First-principles data

With PET-OMat-S (machine-learned potential), we obtain for cadmoselite (cadmium selenide) a V/N of 29.9 A^3/atom. In experiments on CdSe (P63mc), the volume is 28.05 Å³/atom (diffraction).

With PET-OMAD-S (machine-learned potential), we obtain for a sheet of As2Se3 an average in-plane Young's modulus of the sheet of 34.13 N/m.

With PBEsol, we obtain for Ru2RhPt (P4mm, No. 99) a min. optical phonon freq. at Γ (imag. as negative) of 115.7 cm⁻¹, a phonon-limited basal-plane resistivity at 300 K of 8.735 μΩ cm, a phonon resistivity ρph parallel to c at T = 300 K of 13.93 μΩ cm, a λe-ph of 0.589 and a mean free path le of conduction electrons at 300 K of 5.540 nm.

With r²SCAN+rVV10 with independent particles and HSE06's gap, at 589 nm, we obtain for ScInOCl2 (Cmcm, No. 63) an optical birefringence at λ = 589 nm (provided ħω is below the direct bandgap) of 0.112 and a n at 589 nm (for ħω < direct Eg) of 2.20.

With r²SCAN, we obtain for thortveitite-type cadmium pyrovanadate a V/N of 14.1 A^3/atom. Experimentally, Cd2V2O7 (P-1) has a volume of 12.79 Å³/atom (296 K, diffraction).

Calculations on Cu3S2 (P63/mmc, No. 194) with r²SCAN yield a density of 5.34 g/cc, a cohesive energy per atom of 3.75 eV atom⁻¹ and an electronic density of states at the Fermi level N(EF) of 0.511 per eV per atom.

With GW (G0W0@PBE), we obtain for rock-salt SrTe (Fm-3m) (+1.2% biaxial strain in the (111) plane) a calculated E_gap of 2.79 eV. As measured, unstrained SrTe (Fm-3m) has a smallest direct gap of 3.6 eV (optical spectroscopy).

Calculations on MnAl3 (Pm-3m) with r²SCAN yield a largest atomic magnetic moment of 3.35 μ_B, a saturation magnetisation μ_0M_s of 0.00 T, an absolute value of the spin polarization at EF of 0.0 % and a magnetic energy difference ΔE = E_other − EFM (lowest-energy other order) of -67.3 meV per magnetic atom.

Calculations on MoCu2Ga4 (I4/mmm) with PBEsol with the coupling to phonons yield an electronic heat capacity coefficient γel of 6.38 mJ/(mol K²).

Calculations on TlCuBrCl2 (I4/mcm, No. 140) with r²SCAN+rVV10 yield an E_f of -0.86 eV atom⁻¹.

Calculations on TiNb3O6 (R-3, No. 148) with r²SCAN yield an E_f of -2.79 eV atom⁻¹.

Calculations on Pb3ScCl9 (R-3, No. 148) with r²SCAN, of the electrons alone, at long wavelengths yield a refraction index of 2.001 and a birefringence Δn of 0.033.

With PBE+D3(BJ), we obtain for a sheet of WMo2S6 (Cm, No. 8) (2 layers) a cleavage energy Ecl of 0.56 J m-2.

With vdW-DF-cx, we obtain for a sheet of ordered Sn0.5Ge0.5Se2 (P2/m, No. 10) (2 layers) a cleavage energy Ecl of 0.31 J m-2.

With r²SCAN, we obtain for double perovskite Sr2CrMoO6 (Fm-3m, No. 225) a magnetic moment per atom of 0.20 μB/atom.

Calculations on Ba2AgPI2 (P63/mmc) with r²SCAN+rVV10 yield an E_f of -1.40 eV atom⁻¹.